Computed values

When an atomically thin sheet of ordered In0.5Ga0.5Se [P3m1] (layer count 1) is calculated with PBE+D3(BJ), the cleavage energy Ecl is 0.31 J m⁻².
We ran DFT-PBE on LiNbS3 [R3c] (remark: doubtful) and found that its ε(0) is 62.2.
We ran DFT-r2SCAN on Y4NiCu3Si4 [Pmm2] and found that its total solar absorptance of a smooth, flat surface is 44 %, its negative of the ratio of the real to the imaginary part of the permittivity at 633 nm is 0.71, its power reflection coefficient at 633 nm is 60 %, its reflectance contrast between polarisations at 633 nm is 21 points and its second-highest principal plasma energy divided by the highest is 0.91.
We ran r²SCAN+U+rVV10 on rokühnite (FeCl2·2H2O) and found that its density ρ is 2.48 g cm⁻³ and its energy above the lowest-energy combination of other phases is -12 meV atom⁻¹. When FeCl2·2H2O (C2/m) is measured, the density is 2.39 g/cm³ (monoclinic, 298 K).
When CsAlI4 [I-4] is calculated with r²SCAN+rVV10, the net magnetization is 0.00 μB per atom.
When the (001) surface of AuInCl6 [C2] is calculated with r²SCAN+rVV10, the surface formation energy is 0.10 J m⁻².
We ran r²SCAN+rVV10 on PdSeS [P212121] and found that its formation energy from the elements is -0.32 eV per atom.
We ran DFT-r2SCAN on Y3TlZnP4 [P-43m] and found that its hole conductivity effective mass (directional harmonic mean) is 0.805 m_e, its shear modulus (VRH average) is 8.95 GPa, its Hill Young's modulus EH is 25.07 GPa, its single-crystal elastic constant C11 is 63.27 GPa and its single-crystal elastic constant C12 is 31.69 GPa.
When β-CuCl (-0.8% [1-100] uniaxial strain) is calculated with GFN1-xTB (tight binding), the mean atomic volume is 20.9 Å³/atom. In the lab, unstrained CuCl (P63mc) shows a volume of 21.25 Å³/atom (diffraction).
When an atomically thin sheet of ordered Hf0.75Zr0.25S0.25Se1.75 [Cm] (layer count 1) is calculated with PET-MAD-S 1.6+D3(BJ) (machine-learned potential), the cleavage energy Ecl is 0.33 J m⁻².
We ran DD-r²SCANH on K2TiS3 [Cmcm] and found that its difference between the lowest direct and fundamental band gaps (E_dir − Eg) in DD-r2SCANH is 0.00 eV.
We ran DFT-HSE06 on TlBa2NbO6 [Fm-3m] and found that its calculated direct gap Eg^dir is 4.09 eV, its density ρ is 7.49 g cm⁻³ and its energy above the lowest-energy combination of other phases is -23 meV atom⁻¹.